Simulation summary

Fe4AlSi3 in P4/mmm, tetragonal, Ga interstitial (Ga_i)
functional: r²SCAN
change of the cell's net moment with one Ga atom added: 2.92 μB

In3GaAsSb3 in R3m
functional: r²SCAN
density: 5.553 g/cm³
mean distance to the nearest neighbour: 2.701 Å
lattice constant a: 4.484 Å
lattice constant c: 44.02 Å
mean distance from the As site to its 4 nearest neighbours: 2.695 Å

Fe3Ga2 in R-3m, (01-15) surface, ending in Fe3Ga2 over Fe3Ga2
functional: r²SCAN
surface energy: 1.45 J/m²

Mg2Rh in Pnma, orthorhombic
functional: r²SCAN
reflectance (450 nm): 47 %
reflectance (550 nm): 53 %
reflectance (633 nm): 61 %
reflectance (650 nm): 62 %

Ti7TaN8 in Fm-3m
functional: r²SCAN
mean Bader basin volume (Ti): 7.8 Å³
mean Bader basin volume (Ta): 10.3 Å³
mean Bader basin volume (N): 11.2 Å³

K2U2TiSe6 in C2/m, monoclinic
functional: r2SCAN+rVV10
volume: 29.9 Å³ per atom

ordered Ba0.75Ca0.25S in Cmmm, orthorhombic
functional: HSE
calculated band gap: 3.03 eV

Pt5Al2Si in Pbam, orthorhombic
functional: r²SCAN
permittivity at 633 nm (ε1): -1.8
permittivity at 633 nm (ε2): 15

Bi2NiO5 in P-1, triclinic
functional: r2SCAN+U+rVV10
remark: the magnetic order is undecided
largest atomic moment: 1.67 μB
magnetisation: 0.06 T
lead of parallel spins over the best other order: -55 meV per magnetic atom

ordered CdSe0.2Te0.8 in Imm2, orthorhombic
functional: HSE
calculated smallest direct gap: 1.388 eV
experimental value: CdSe0.2Te0.8 (alloy, F-43m): band gap = 1.43 eV (photoluminescence)

Zr4Sn2CN in P-3m1, trigonal
functional: r²SCAN
states at Fermi level with spin-orbit coupling: 0.35 per eV per atom

ordered GaAs0.2Sb0.8 in I-4m2, tetragonal, on the lattice of In5AsSb4
functional: TASK
density of states within about 0.2 eV of the Fermi level: 0.029 states/eV per atom

Ag2NiInF7 in Imma
functional: r2SCAN+U
electron mass (along a): 0.49 m_e
electron mass (along b): 0.51 m_e
electron mass (along c): 0.53 m_e

Mg2(SeO3)F2 in Pnma, orthorhombic
functional: r²SCAN
rms displacement at 298 K (Mg, a): 0.077 Å
rms displacement at 298 K (Mg, b): 0.078 Å
rms displacement at 298 K (Mg, c): 0.078 Å
rms displacement at 298 K (Se, a): 0.073 Å
rms displacement at 298 K (Se, b): 0.064 Å
rms displacement at 298 K (Se, c): 0.073 Å

(10-14) Y2CSe surface in R-3m, rhombohedral, top layer Y, then CSe
functional: r²SCAN
outer atoms move out from slab middle (Y): -0.15 Å

LiZn2InO4 in I-42m, tetragonal
functional: MACE-MPA-0 (machine-learned potential)
bulk modulus: 90 GPa

Y3TaO7 in C2221, Fe on Ta's site
functional: r2SCAN with HSE06 band edges
remark: further charges may be stable
zero phonon line (electron capture at charge -1): 3.07 eV
relaxation energy (electron capture at charge -1): 1.49 eV
mean phonon energy (electron capture at charge -1): 67 meV
emission peak if radiative (electron capture at charge -1): 1.57 eV
emission width at 300 K (electron capture at charge -1): 0.80 eV

Au2In in Fd-3m
functional: PBEsol+SOC
remark: doubtful
density of states within about 0.2 eV of the Fermi level: 0.462 states/eV per atom

MnPaSe3 in Cmcm, orthorhombic
functional: r²SCAN
sizes of spin moments (with spin-orbit coupling, Mn): 4.28 μB
sizes of spin moments (with spin-orbit coupling, Pa): 0.79 μB

NiRhSi in P4/nmm, tetragonal
functional: r²SCAN
unscreened plasma energy of free electrons: 3.77 eV
least unscreened plasma energy over polarisations: 3.65 eV
lowest plasmon: 20.41 eV
sunlight absorbed by an opaque piece: 49 %
daylight through a 10 nm film: 28 %
width of hyperbolic range: 0.00 eV

CdB2O2(OH)4 in C2/c, monoclinic
functional: r2SCAN with spin–orbit coupling
valence spin splitting: 0.00 meV
valence spin splitting coefficient α: 0.00 eV Å
conduction spin splitting: 0.00 meV
conduction spin splitting coefficient α: 0.00 eV Å

Sr2MgH6 in P-3m1, trigonal, native H interstitial (H_i), in equilibrium with the phases into which the crystal would decompose
functional: r2SCAN with HSE06 band edges
formation energy with Fermi level in mid gap: 1.35 eV

Ba4SnTeI2 in P2/m, monoclinic
functional: HSE
calculated least direct gap: 0.11 eV
calculated band gap with spin-orbit coupling: 0.08 eV
calculated least direct gap with spin-orbit coupling: 0.08 eV

Mn3Fe in Immm, orthorhombic, double counting: fixed, bands: pbesol, kelvin: 600
functional: PBEsol+DMFT at 600 K with a fixed double counting
magnetic ions' share of the states at the poorer edge of the gap by DMFT, taken as 0 if there is no gap or a wide band sets it: 0.00 %

C3H5N9O4 in P21/m, monoclinic
functional: r2SCAN+rVV10
electron density of states mass: 14 m_e
effective density of conduction states at 300 K: 1.3e+21 per cm³
distance to the next conduction band: 0.05 eV
hole mass: 4.4 m_e
hole density of states mass: 5.3 m_e
effective density of valence states at 300 K: 3e+20 per cm³

NaRhZrO4 in Imma, orthorhombic, O vacancy (V_O), site 8h at 0 0.05 0.25
functional: DD-RSH-CAM
transition level above valence band (+1/0): 1.55 eV
transition level below conduction band (+1/0): 3.19 eV
transition level above valence band (0/-1): 2.51 eV
transition level below conduction band (0/-1): 2.23 eV
transition level above valence band (-1/-2): 3.84 eV
transition level below conduction band (-1/-2): 0.90 eV

Fe2TeSeS2 in Pm, monoclinic, +3% biaxial strain in the (100) plane
functional: r²SCAN
lattice constant a: 4.752 Å
lattice constant b: 3.671 Å
lattice constant c: 5.910 Å
density: 6.183 g/cm³
mean distance to the nearest neighbour: 2.348 Å
shortest distance from Se to its first shell of neighbours: 2.405 Å

Ta4Ru in I4/m, (110) surface, 15.3 Å film
functional: rev-vdW-DF2
remark: doubtful: it includes the strain energy of another functional's geometry
surface energy: 3.42 J/m²

FeCo5Ni2 in I4/mmm, tetragonal
functional: r²SCAN
shear modulus: 69.8 GPa
Young's modulus: 188 GPa
Poisson ratio: 0.35
density: 8.96 g/cm³
hydrostatic bulk modulus: 205 GPa
universal anisotropy index: 4.2

(0001) CaZn2As2 surface in P-3m1, trigonal
functional: r2SCAN+rVV10
surface energy: 0.67 J/m²

amorphous Hf39Al34Si27 oxide
functional: r²SCAN
remark: a learned potential made the glass
static dielectric constant: 10.074

V2NiPd9 in P4/mmm, tetragonal
functional: r²SCAN
electrons per atom (filled shells, V 3d): 3.7
band centre from the Fermi level (filled shells, V 3d): -2.05 eV
electrons per atom (filled shells, Ni 3d): 8.6
band centre from the Fermi level (filled shells, Ni 3d): -2.19 eV
electrons per atom (filled shells, Pd 4d): 9.3
band centre from the Fermi level (filled shells, Pd 4d): -3.02 eV